| Crystal | Space group | System | Theory | Remark | Result | experiment |
|---|---|---|---|---|---|---|
| KMgInSb2 | P3m1 | - | r²SCAN+rVV10 | - | total magnetic moment per atom 0.00 μB per atom | - |
| AgSe | F-43m | - | DFT (PBE) | doubtful: it includes the strain energy of another functional's geometry | ΔE_f 0.10 eV/atom | - |
| rock-salt MnO | Fm-3m | - | r²SCAN+U | - | ΔE_f -1.96 eV/atom | formation enthalpy = -1.996 eV/atom (powder, tabulated thermochemical value) |
| zincblende aluminium phosphide | - | +0.8% biaxial strain in the (110) plane | PET-OMAD-S (machine-learned potential) | - | average volume per atom 20.7 Å3/atom | - |
| CrN2Ta | P-6m2 | - | PET-OMat-S (machine-learned potential) | not the ground state | lowest optical phonon frequency at Γ (imaginary shown as negative) 178.7 cm^-1 | - |
| tin monotelluride | R-3m | - | r²SCAN+rVV10 | - | total magnetic moment per atom 0.00 μB per atom | - |
| NbSe3TeW | P3m1 | neutral missing selenium atom (site 2 of 3), 24-atom cell | PBE+D3(BJ) | - | mean outward relaxation of the nearest neighbours around the defect 0.166 Å; maximum displacement of a host atom from its unrelaxed position 0.200 Å | - |
| BeCdSSe | P3m1 | -0.75% biaxial strain in the (0001) plane | MACE-MPA-0 (machine-learned potential) | - | E(ε) − E(0) 0.621 meV atom⁻¹; average in-plane normal stress (+ tensile, − compressive) -0.619 GPa | - |
| MoSSe | Cm | 2D form, 2 layers | MACE-MPA-0+D3(BJ) (machine-learned potential) | - | cleavage energy 0.56 J m-2 | - |
| CuS3TlZr | Cmcm | - | HSE06 hybrid DFT | - | total magnetic moment per atom 0.00 μB per atom | - |
| Pr2(O2)3 | R-3c | - | HSE06 hybrid DFT | 4f levels left out | computed smallest direct band-gap energy E_g,dir 5.72 eV | - |
| As7K2Rb | P-1 | - | r²SCAN+rVV10 | - | average volume per atom 32.2 Å3/atom | - |